DFT results

[B3LYP] 8H hexagonal perovskite Ba₄LiO₁₂Ta₃: computed smallest valence-to-conduction band separation at the same k-point = 5.03 eV
[HSE06] NaSbTe₂ (R-3m, rhombohedral): computed smallest valence-to-conduction band separation at the same k-point = 1.47 eV, computed band-gap energy (incl. SOC) = 0.96 eV [observed: NaSbTe2 (alloy, Fm-3m): band gap = 0.47 eV]
[HSE06] β-NaSn: computed smallest valence-to-conduction band separation at the same k-point = 0.77 eV, computed band-gap energy (incl. SOC) = 0.73 eV, computed SOC-corrected minimum direct gap = 0.77 eV
[CAM-B3LYP] CaO₆V₂ (C2/m, monoclinic), on the r2SCAN structure: computed smallest valence-to-conduction band separation at the same k-point = 7.78 eV
[HSE06] C6H7AuN4 (P-1): computed smallest valence-to-conduction band separation at the same k-point = 4.76 eV, computed band-gap energy (incl. SOC) = 4.60 eV, computed SOC-corrected minimum direct gap = 4.69 eV
[HSE06] Bi2CuO4 (I4/mmm): computed smallest valence-to-conduction band separation at the same k-point = 2.12 eV, computed band-gap energy (incl. SOC) = 2.02 eV [observed: Bi2CuO4 (P4/ncc): band gap = 1.75 eV]
[HSE06] F₂V (Pa-3, cubic): computed smallest valence-to-conduction band separation at the same k-point = 3.99 eV
[HSE06] Cs₃PuSc₂Te₆ (C2/m, monoclinic): computed smallest valence-to-conduction band separation at the same k-point = 1.77 eV
[r2SCANh] Bi₃GaO₆ (Cmc2₁, orthorhombic): computed smallest valence-to-conduction band separation at the same k-point = 3.97 eV, computed band-gap energy (incl. SOC) = 3.08 eV, mass per unit volume = 8.52 g/cc, energy relative to competing phases = 69 meV per atom
[HSE06] Li₂Al₂Si₄O₁₁(OH)₂·H₂O (P1, triclinic): computed smallest valence-to-conduction band separation at the same k-point = 6.12 eV, computed band-gap energy (incl. SOC) = 6.12 eV
[HSE06] C6H18Cl2N2O2Zn (P21): computed smallest valence-to-conduction band separation at the same k-point = 6.56 eV, computed band-gap energy (incl. SOC) = 6.56 eV
[HSE06] C₁₇H₁₅FO₃S (P-1, triclinic): computed smallest valence-to-conduction band separation at the same k-point = 4.10 eV, computed band-gap energy (incl. SOC) = 4.07 eV
[r2SCAN+rVV10] Cs₂PuTe₆U₂ (C2/m, monoclinic): computed smallest valence-to-conduction band separation at the same k-point = 0.12 eV, computed band-gap energy (incl. SOC) = 0.07 eV
[HSE06] AcCoC2 (P41): computed smallest valence-to-conduction band separation at the same k-point = 0.89 eV
[HSE06] Na₂NiSe₂ (Cmc2₁, orthorhombic): computed smallest valence-to-conduction band separation at the same k-point = 2.46 eV, computed band-gap energy (incl. SOC) = 1.92 eV
[HSE06] Ba₂MgP₂ (Cmc2₁, orthorhombic): computed smallest valence-to-conduction band separation at the same k-point = 1.81 eV